DFT results

We ran DFT (r2SCAN) on orthorhombic U2BC2 in Cmcm and found that its largest atomic moment is 1.40 μB, its magnetisation is 0.00 T and its size of the spin polarisation at Fermi level is 0.0 %. When CaFeO3 in Imma is calculated with DFT (r2SCAN) (remark: the magnetic order is undecided), the largest atomic moment is 3.13 μB, the magnetisation is 0.85 T, the size of the spin polarisation at Fermi level is 2 % and the lead of parallel spins over the best other order is 3 meV per magnetic atom. Experimentally, CaFeO3 (Pnma) has an ordered moment of 3.5 μB (for Fe, the larger of two Fe moments, in a spiral model, at 15 K, by neutron diffraction, on a powder). We ran r2SCAN+rVV10 on tetragonal AgMn3Se4 in I-42m and found that its largest atomic moment is 4.22 μB, its magnetisation is 0.82 T, its size of the spin polarisation at Fermi level is 100 % and its lead of parallel spins over the best other order is 7 meV per magnetic atom. We ran DFT (r2SCAN) on double perovskite Sr2MnUO6 (remark: the magnetic order is undecided) and found that its largest atomic moment is 4.08 μB, its magnetisation is 0.41 T and its lead of parallel spins over the best other order is 1 meV per magnetic atom.